Computed values

Formula, Space group, System, Method, Remark, Result, measured
zinc-blende Si₀.₅Ge₀.₅, "F4̄3m, #216", "carbon–hydrogen complex (C_{Si}–Hᵢ), chemically ordered alloy", HSE06, C_Si–H_i(+1) can rearrange into a lower defect; C_Si–H_i can rearrange into a lower defect; shallow levels aren't counted, maximum stable charge 1 e, -
Fe3 Ir8, "C2/m, #12", "(3 1 2̄)-oriented surface, terminated by Fe3 Ir8 over Fe3 Ir8", r2SCAN, -, surface energy per unit area 2.34 J m⁻², -
film of Sb (0001) on rock salt-structured LiF (001), -, -, r2SCAN+rVV10, this method failed a lab check: a work of adhesion's change between two substrates, work of separation W_sep 0.19 J m⁻²; Wad (capped at 2γ_metal) 0.19 J m⁻²; Young contact angle θY 112 °, -
ordered PbS₀.₂Te₀.₈, "R3̄m, #166", (112̄0) plane strained biaxially by +0.75%, PET-OMat-S (machine-learned potential), -, volume per atom 33.9 Å³/atom, -
Ca1 F6 Mn1, "P312, #149", "lanthanum-on-calcium substitution, 1 of 6 replaced", PBEsol, -, net spin magnetic moment per cell 19 μB; maximum atom-resolved spin moment 2.625 μB, -
Co2 Fe1 Pt9, "P4/mmm, #123", -, HSE06, -, calculated band gap 0.00 eV, -
amorphous Al61B39 oxide, -, -, r2SCAN+rVV10, a learned potential made the glass, specific heat capacity in the harmonic approximation at 500 K 1.09 J g⁻¹ K⁻¹; specific heat capacity in the harmonic approximation at 600 K 1.16 J g⁻¹ K⁻¹, -
Nb1 Rh3, "Pm3̄m, #221", -, PBEsol, -, volume per atom 14.2 Å³/atom, volume = 14.43 Å³/atom (diffraction)
Sr1 Zn1, "R3̄m, #166", -, r2SCAN, -, volume per atom 34.5 Å³/atom, -
Ca1 Cu1 Ge2 O6, "P2₁/c, #14", -, r2SCAN, -, ΔE_hull 38 meV atom⁻¹; cohesive energy (E_coh) 5.02 eV/atom; ρ 4.88 g cm⁻³, -
Be1 Cd4 Te5, "I4̄, #82", -, r2SCAN+rVV10, without LO-TO splitting, maximum zone-center phonon frequency (no LO-TO splitting) 414 cm^-1, -
GeSb4S7, P-3m1, -, GW (G₀W₀@r2SCAN), -, calculated min. direct gap 0.84 eV; quasiparticle weight at the valence band maximum 0.75; quasi-particle pole strength at the conduction band bottom 0.77; calculated fundamental gap including spin–orbit effects 0.76 eV; calculated lowest direct bandgap including spin-orbit interaction 0.76 eV, -
perovskite MnVO₃, "Pnma, #62", -, r2SCAN+U, -, bulk modulus K 198 GPa, -
Al3 Ge2 La2 Lu1 Ni1, "Amm2, #38", -, r2SCAN, -, ρ 6.492 g cm⁻³; mean nearest-neighbor separation 2.723 angstrom; lattice parameter along the a axis 4.188 angstrom; lattice parameter b 12.92 angstrom; unit-cell parameter c 6.975 angstrom; average distance between Lu and its 11 nearest neighbours 3.062 angstrom, -
Ge1 Pt1 S4, "P2/m, #10", -, r2SCAN+rVV10, -, me* 0.64 m0, -
Sr3BiRhO6, R-3c, at 300 K, r2SCAN, -, phonon thermal conductivity in the a direction inside one 100 nm grain 2.1 W/mK; grain-interior phonon thermal conductivity parallel to b at 100 nm grain size 2.1 W/mK; lattice contribution to the thermal conductivity along c within one grain of size 100 nm 3.2 W/mK, -
Rb2NaVS4, Fddd, -, r2SCAN+rVV10 shifted to the HSE06 gap, -, calculated E_onset − Eg 0.14 eV; threshold energy for direct absorption of 10 per micrometer 3.06 eV; direct contribution to the absorption coefficient at 589 nm 0.00 per μm; maximum theoretical PV efficiency for a 0.5-micrometer-thick absorber (direct absorption only) 6.3 %, -
monoclinic AlNbO₄, -, magnesium-on-aluminum substitution, r2SCAN with HSE06 band edges, further charges may be stable, "zero-phonon line for electron capture in charge state 0 3.23 eV; relaxation energy E_rel (electron capture, initial charge 0) 1.10 eV; avg. phonon energy (e⁻ capture at q = 0) 66 meV; Huang–Rhys factor (lower bound) for electron capture in the 0 charge state 16.5; classical nonradiative multiphonon (NMP) barrier for electron capture in charge state 0 1.03 eV; vertical emission energy for radiative electron capture by the 0 state 2.13 eV", -
CTe2, Cmce, (111) surface, r2SCAN+rVV10, -, surface energy per unit area 0.15 J m⁻², -
La2MnRh3P4, P-4m2, -, r2SCAN, -, principal component of the electric field gradient at the lanthanum site 1.82 ×10²¹ V/m²; EFG asymmetry (La) 0.32; unsigned quadrupole coupling constant (QCC) of La 9.05 MHz; La NQR frequency ν_NQR (highest line) 1.92 MHz; principal component of the electric field gradient at the manganese site 0.91 ×10²¹ V/m²; EFG asymmetry (Mn) 0.36, -
Ca1 La4 Mg2, "R3̄m, #166", -, r2SCAN, -, stiffness coefficient c11 52.1 GPa; stiffness coefficient c12 19.9 GPa; stiffness coefficient c13 10.8 GPa; stiffness coefficient c33 64.0 GPa; stiffness coefficient c44 12.3 GPa; stiffness coefficient c14 6.9 GPa, -
As1 Li5 O1, "C2/m, #12", -, HSE06, -, calculated band gap 2.09 eV, -
sinoite (Si₂N₂O), -, carbon–vacancy complex (C_{N}–V_{O}), HSE06, at or just beyond a band edge in HSE06, (3-/2-) defect level above the top of the valence band 6.73 eV; (3-/2-) defect level below the bottom of the conduction band -0.12 eV, -
Sc2NiZn, P4/mmm, -, r2SCAN, -, mean Bader basin volume V_Bader of Sc 11.5 Å^3; mean Bader basin volume V_Bader of Ni 21.9 Å^3; mean Bader basin volume V_Bader of Zn 23.0 Å^3, -
Al5 Au2 Ca1, "Immm, #71", -, r2SCAN, -, ΔHf -0.49 eV/atom, -
Ir1 Ni1 Sn2, "Pnnm, #58", -, r2SCAN, -, principal component of the electric field gradient at the nickel site -6.10 ×10²¹ V/m²; EFG asymmetry (Ni) 0.10; unsigned quadrupole coupling constant (QCC) of Ni 23.9 MHz; Ni NQR frequency ν_NQR (highest line) 12.0 MHz; principal component of the electric field gradient at the tin site 15.6 ×10²¹ V/m²; EFG asymmetry (Sn) 0.45, -
Nb1 P2, "C2/m, #12", -, r2SCAN, -, Re(ε) at 633 nm 19; imaginary part of the dielectric function at 633 nm 17, -
C₁₅H₁₀MnO₇, "C2/c, #15", -, r2SCAN+rVV10, -, ΔE_hull 168 meV atom⁻¹; cohesive energy (E_coh) 5.44 eV/atom; ρ 1.84 g cm⁻³, -
Co1 I2 La4 Pd1, "P2/m, #10", -, r2SCAN+rVV10, -, principal component of the electric field gradient at the cobalt site 11.8 ×10²¹ V/m²; EFG asymmetry (Co) 0.06; unsigned quadrupole coupling constant (QCC) of Co 120 MHz; Co NQR frequency ν_NQR (highest line) 25.8 MHz, -
ordered Mg₀.₅Cd₀.₅S, "P4̄m2, #115", temperature: 300 K, r2SCAN, -, median heat-carrier MFP 120 nm; median vg of heat-carrying phonons 2.3 km/s; median relaxation time of heat-carrying phonons 58 ps, -
Ac1 F8 La1 Li2, "I4̄, #82", -, HSE06, -, calculated min. direct gap 9.55 eV; calculated fundamental gap including spin–orbit effects 9.40 eV; calculated lowest direct bandgap including spin-orbit interaction 9.40 eV, -
Co3 Ni1, "Pmmn, #59", -, r2SCAN, -, ε2^inter(3 eV) 15; ε2^inter(5 eV) 4.1, -